First-principles data

Calculations on Sr3NiTa2O9 (P-3m1) with r²SCAN+U and HSE06 yield an ωLO,max of 878 cm⁻¹. Calculations on S on N's site in RbC4N5 (P21/c) (site 4e at 0.12 0.63 0.91) with DD-RSH-CAM yield a (+/0) donor level above the valence band of 4.23 eV and a (+/0) donor level below the conduction band of 3.01 eV. With r2SCAN, we obtain for GaNiCo2N (P4/mmm) (remark: metallic, and in good metals electrons carry most of the heat) a B/G ratio of 3.20, a longitudinal speed of sound of 6.10 km/s, a speed of sound (transverse waves) of 2.87 km/s, a vm of 3.22 km/s, a characteristic Debye temperature Θ of 440 K and a theoretical minimum κL of 1.4 W/m-K. With r2SCAN, we obtain for Sc2Se3 (C2/c) (at T = 600 K) a lattice thermal conductivity along the a axis of 1.8 W/m-K, a lattice contribution to the b-axis thermal conductivity of 1.9 W/m-K and a κL along c of 2.2 W/m-K. Calculations on AuKO2 (Pmmm) (at T = 600 K) with r2SCAN yield a 50% quantile of the κL-weighted phonon frequency distribution for a 100 nm grain size of 97 cm⁻¹ and a 90% quantile of the κL-weighted phonon frequency distribution for a 100 nm grain size of 264 cm⁻¹. Calculations on AuCuY2Ge2 (P3m1) with r2SCAN yield a 4d orbital population per Y atom (occupied states) of 2.1, an EF-referenced center of mass of the occupied Y 4d partial DOS of -3.28 eV, a 3d orbital population per Cu atom (occupied states) of 9.7, an EF-referenced center of mass of the occupied Cu 3d partial DOS of -3.75 eV, a 5d orbital population per Au atom (occupied states) of 9.5 and an EF-referenced center of mass of the occupied Au 5d partial DOS of -5.90 eV. With r2SCAN, we obtain for Ga7NP6 (I-4m2) a mean atomic volume of 18.8 Å3/atom. Calculations on Al2(HPO3)3 (P63/m) with r2SCAN yield an EFG Vzz (Al) of 0.24 ×10²¹ V/m², an asymmetry parameter of the electric field gradient at Al of 0.00, a magnitude of the Al quadrupole coupling constant of 0.839 MHz, a highest-frequency Al NQR line of 0.252 MHz, an EFG Vzz (H) of 1.79 ×10²¹ V/m² and an asymmetry parameter of the electric field gradient at H of 0.00. Calculations on RbClO3 (R3m) with PBE0 yield a computed energy band gap of 7.97 eV. With r2SCAN, we obtain for K2Be(SeO4)2·2H2O (P2_1/c) an elastic modulus c11 of 43.4 GPa, an elastic modulus c12 of 21.5 GPa, an elastic modulus c13 of 8.5 GPa, an elastic modulus c22 of 52.6 GPa, an elastic modulus c23 of 12.0 GPa and an elastic modulus c33 of 58.6 GPa. With HISS, we obtain for NiIrMo2 (Pmm2) a computed energy band gap of 0.00 eV. In experiments on Sr3SiO (Pnma), the band gap is 0.84 eV (powder, diffuse reflectance). Calculations on cubic antiperovskite Sr3SiO (Pm-3m) with HISS+SOC yield a computed minimum vertical band gap of 0.417 eV and a direction-averaged hole mass mh (harmonic mean) of 0.090 m0. Calculations on C10H14N4NiO10 (P-1) (pressurized to 2 GPa) with HSE06 yield a largest on-site spin moment of 1.751 Bohr magnetons. With r²SCAN+rVV10, we obtain for Ta2Ag3K3S8 (C2/c) a mh* along b of 0.79 m0, a hole effective mass mh* at 6° from the (100) normal of 9.5 m0 and a hole effective mass mh* at 6° from [001] of 31 m0. With PET-OMat-S (machine-learned potential), we obtain for Pt5Mg2As2 (P4/mmm) (remark: doubtful: the cell is unstable against strain in DFT) a C11 of 184.5 GPa, a C12 of 79.85 GPa, a C13 of 134.3 GPa, a C33 of 180.9 GPa and a C44 of 10.86 GPa. Calculations on Pt2NiMg3Y3 (P-62m) with r2SCAN yield an elastic shear modulus of 23.8 GPa, an E of 65.2 GPa, a Poisson's coefficient ν of 0.37, a crystallographic density Dx of 6.98 g/cm3, a bulk modulus (K) of 84.7 GPa and a universal elastic anisotropy (AU) of 0.21.